formula, space group, case, lab value, theory, remark, result
MgScB4, Pmmm, -, -, PET-OMAD-S (machine-learned potential), -, G_Hill 152.9 GPa; isotropic Young's modulus in the Voigt–Reuss–Hill (VRH) scheme 350.0 GPa; highest Gamma-point phonon wavenumber of the calculated cell 802.9 1/cm; enthalpy of mixing ΔH_mix from the P6/mmm end members MgB2 and ScB2 14.54 meV per atom; ν (Hill average) 0.145; longitudinal sound speed in the polycrystalline material 10.67 km/s
Ta4VB5, Cmcm, non-spin-polarized, -, DFT (PBE), -, theoretical density 12.56 g cm⁻³; E_coh per atom 7.73 eV per atom; D(EF) 0.26 per eV per atom
LiTmCu2O4, P-1, -, -, DFT (r2SCAN), 4f moments left out, net spin moment 0.0 Bohr magnetons per atom
LuCuP2Se6, P21, -, -, r2SCAN+rVV10, -, E_form -0.6 eV per atom
purple gold (AuAl2), -, -, -, DFT (PBEsol), -, electronic density of states near the Fermi level (within about 0.2 eV) 0.303 states/eV per atom; mean magnitude of the group velocity on the Fermi surface 10.88 10⁵ m/s; isotropically averaged Drude plasma energy 7.604 eV; orientationally averaged ρλ figure of merit 10.14 10⁻¹⁶ Ω m²
Lu2NiSn6, Cmmm, -, -, DFT (r2SCAN), -, width of the photon-energy range with indefinite permittivity 0.00 eV; C*ab 3; CIELAB L* 81; CIELAB a* 1; b* (yellowness/blueness) 3; lowest of the three principal plasma energies 2.99 eV
AlB2-type MgB2, P6/mmm, "+1.6% uniaxial strain along [0001], other dimensions held", "unstrained MgB2 (AlB2 type, P6/mmm): resistivity 8 μΩ cm (273 K)", DFT (PBEsol), -, room-temperature resistivity 6 uOhm cm
Rb2HfI6, P21/c, -, -, r2SCAN+rVV10, -, mh* along the heaviest direction 2.52 m_0; energy separation to the next band at the valence band maximum 0.04 eV; closest approach in energy of the next band to the lowest conduction band in the vicinity of the CBM 0.00 eV; minimum splitting between the top two valence bands near the VBM 0.00 eV; energy of the lowest opposite-spin conduction state above the conduction band minimum 0.00 eV; abs(Ev↑ − Ev↓) 0.00 eV
rock-salt ZrC, Fm-3m, -, "volume 12.98 Å³/atom (298 K, diffraction)", DFT-LDA, -, V/N 13 A^3/atom
HfTe2, -, "two-dimensional crystal, both in-plane lattice constants changed by +3%", -, DFT (PBE), -, CBM depth below vacuum 4.7 eV
Ca2Yb2Sb2O, I4/mmm, -, -, r2SCAN+rVV10, -, modulus of elasticity in shear 39.7 GPa; Young's modulus 97.2 GPa
Sn2Se3, Cmcm, -, -, DFT (PBE), -, E_form -0.3 eV per atom
LiIrAl2, Fm-3m, -, -, DFT (PBE), -, theoretical density 7.63 g cm⁻³; energy relative to competing phases -123 meV per atom; E_coh per atom 4.68 eV per atom; D(EF) 0.39 per eV per atom
SnGeSi, C2/m, "(100) surface plane, 12.4 Å layer with hydrogen surface passivation", -, DFT (PBEsol), -, calculated direct band gap 0.638 eV
TiMoN2, P-6m2, -, -, PET-OMAD-S (machine-learned potential), -, C44 179.4 GPa; ν (Hill average) 0.232; longitudinal sound speed in the polycrystalline material 8.651 km/s; polycrystalline shear wave velocity 5.110 km/s; Debye temperature derived from elastic moduli 793.1 K
CoCrVO5, C2/c, -, -, r2SCAN+U, -, energy relative to competing phases 49 meV per atom